r2SCAN run on Mn2WSi [P4/mmm] (remark: metallic, and in good metals electrons carry most of the heat) finished: bulk over shear modulus = 1.79, longitudinal sound speed = 6.74 km/s, transverse sound speed = 3.81 km/s, mean sound speed = 4.24 km/s, Debye temperature = 552 K, minimum lattice thermal conductivity = 1.5 W/(m K)
r2SCAN run on D019 Ti3Al finished: zero point swelling = 0.46 % of volume, volume at 300 K = 16.71 Å³/atom, density at 300 K = 4.24 g/cm³, static bulk modulus = 121 GPa, bulk modulus at 0 K = 119 GPa, bulk modulus at 300 K = 117 GPa [experimental value: volume = 16.72 Å³/atom (300 K, diffraction), density = 4.2 g/cm³, bulk modulus = 113 GPa]
r2SCAN+rVV10 run on Ag2HgSnS4 [I-42m] finished: mean Bader basin volume (Ag) = 22.2 Å³, mean Bader basin volume (Hg) = 24.9 Å³, mean Bader basin volume (Sn) = 18.8 Å³, mean Bader basin volume (S) = 26.6 Å³
HSE06 with spin–orbit coupling run on Ru2HfSi [Fm-3m], electrons finished: Seebeck coefficient at 600 K (doping 1e+18 per cm³) = -743 μV/K, Seebeck coefficient at 600 K (doping 1e+19 per cm³) = -558 μV/K, Seebeck coefficient at 600 K (doping 1e+20 per cm³) = -360 μV/K, Seebeck coefficient at 600 K (doping 1e+21 per cm³) = -166 μV/K
HSE06 run on Na2AlGeO3N [Pmn2_1] finished: formation energy = -1.66 eV per atom
r2SCAN run on MoPd2Pt [I4/mmm] finished: mean Bader charge (Mo) = 1.11 e, mean Bader charge (Pd) = -0.23 e, mean Bader charge (Pt) = -0.66 e
HSE06 run on NaCu2CoF6 [P1] finished: calculated least direct gap = 0.29 eV
r2SCAN run on Pd5Sb2 [P63cm] finished: states at Fermi level with spin-orbit coupling = 0.33 per eV per atom
r2SCAN run on Ca2IrAl3 [P6_3/mmc] finished: electrons per atom (filled shells, Ir 5d) = 8.3, band centre from the Fermi level (filled shells, Ir 5d) = -2.54 eV, electrons per atom (filled shells, Al 3p) = 2.6, band centre from the Fermi level (filled shells, Al 3p) = -2.72 eV
r2SCAN+U run on Mg3Mn4O7 [Immm] finished: electron mass (along b) = 0.34 m_e, electron mass (along c) = 0.34 m_e, electron mass (along a) = 0.35 m_e
r2SCAN run on Zn2Mo3O8 [P6_3mc] finished: Frohlich coupling (hole) = 5.4
PBEsol run on La2Rh3Al [R-3m] finished: lowest optical phonon at the zone centre (negative if imaginary) = 84.98 cm⁻¹, resistivity from phonons at 300 K (in the basal plane) = 30.01 μΩ cm, resistivity from phonons at 300 K (along c) = 23.49 μΩ cm, electron-phonon coupling constant λ = 0.328, electrons' mean free path at 300 K = 7.431 nm
r2SCAN run on HfNb2Ga3 [P2/m] finished: lattice constant a = 4.128 Å, lattice constant b = 4.097 Å, lattice constant c = 6.336 Å, density = 9.399 g/cm³, mean distance to the nearest neighbour = 2.828 Å, mean distance from Hf to its 12 nearest neighbours = 2.898 Å
r2SCAN run on SrCa2SbN [P4/mmm] finished: highest polar longitudinal frequency = 418 cm-1
r2SCAN run on Sr3InSn3 [C2/m], Mössbauer hyperfine parameters of 119Sn finished: mean isomer shift against CaSnO3 or SnO2 = 2.07 mm/s
r2SCAN run on SrTiO3 [R-3c] (remark: has imaginary modes) finished: most imaginary phonon frequency = -91 cm-1, highest phonon frequency = 836 cm-1
r2SCAN run on NaHgCdF6 [Pc] finished: mean electron effective mass = 28.00 electron masses
r2SCAN run on Sc3GaN2 [P6_3/mmc] finished: phonon-limited resistivity at 300 K along the best direction in r2SCAN, with any correction for spin-orbit coupling = 33.96 μΩ cm
EAM (force field) run on Ti3Fe2Pd [P4/mmm], +3% (001) biaxial strain finished: volume = 15.1 Å³ per atom
r2SCAN with spin–orbit coupling run on Mg3MoO6 [R3], electron transport finished: Seebeck coefficient at 600 K (doping 1e+18 per cm³) = -808 μV/K, Seebeck coefficient at 600 K (doping 1e+19 per cm³) = -610 μV/K, Seebeck coefficient at 600 K (doping 1e+20 per cm³) = -411 μV/K, Seebeck coefficient at 600 K (doping 1e+21 per cm³) = -216 μV/K
r2SCAN run on Ni4HfSi3 [Cmm2] finished: volume = 13.1 Å³ per atom
PBEsol run on Mn6AlGe [P4/mmm] finished: resistivity at 300 K = 78.0 μΩ cm
r2SCAN run on ErCoGe [P-62m] finished: volume = 17.6 Å³ per atom
r2SCAN run on InMoO3 [P-1] finished: calculated least direct gap = 0.69 eV
r2SCAN run on Ag9Ga2Sn [P4/mmm] finished: mean Bader basin volume (Ag) = 17.7 Å³, mean Bader basin volume (Ga) = 15.8 Å³, mean Bader basin volume (Sn) = 20.4 Å³
r2SCAN with HSE06 band edges run on LiN3 [C2/m], C substituting for N (C_{N}), Wyck. 2d, x/a = 0, y/b = 0.5, z/c = 0.5 (remark: further charges may be stable) finished: zero phonon line (electron capture at charge 0) = 2.68 eV, relaxation energy (electron capture at charge 0) = 1.15 eV, mean phonon energy (electron capture at charge 0) = 57 meV, lower bound on the Huang Rhys factor (electron capture at charge 0) = 20.4, classical barrier to nonradiative capture (electron capture at charge 0) = 0.51 eV, emission peak if radiative (electron capture at charge 0) = 1.53 eV
HSE06 with spin–orbit coupling run on Lu4Zr3O12 [P1], electron transport finished: Seebeck coefficient at 300 K (doping 1e+18 per cm³) = -675 μV/K, Seebeck coefficient at 300 K (doping 1e+19 per cm³) = -477 μV/K, Seebeck coefficient at 300 K (doping 1e+20 per cm³) = -283 μV/K, Seebeck coefficient at 300 K (doping 1e+21 per cm³) = -113 μV/K
r2SCAN+rVV10 run on C4H4CdN6S4 [C2/c] finished: elastic constant (C46) = 2.2 GPa
r2SCAN+U run on Li2MnZrO4 [I-4m2] finished: calculated least direct gap = 2.00 eV, calculated band gap with spin-orbit coupling = 1.98 eV
r2SCAN run on Ba2Pd4InSn3 [P-4m2] finished: formation energy = -0.74 eV per atom
HSE06 run on La3YO6 [R-3], N on O's site, site 18f at 0.03 0.21 0.41 (remark: further charges may be stable) finished: transition level above valence band (+2/0) = 1.72 eV, transition level below conduction band (+2/0) = 3.66 eV, transition level above valence band (0/-1) = 2.30 eV, transition level below conduction band (0/-1) = 3.08 eV
r2SCAN run on (10-11) SrRhTeO6 surface [P312], O-terminated, with O and Te beneath finished: work function = 5.78 eV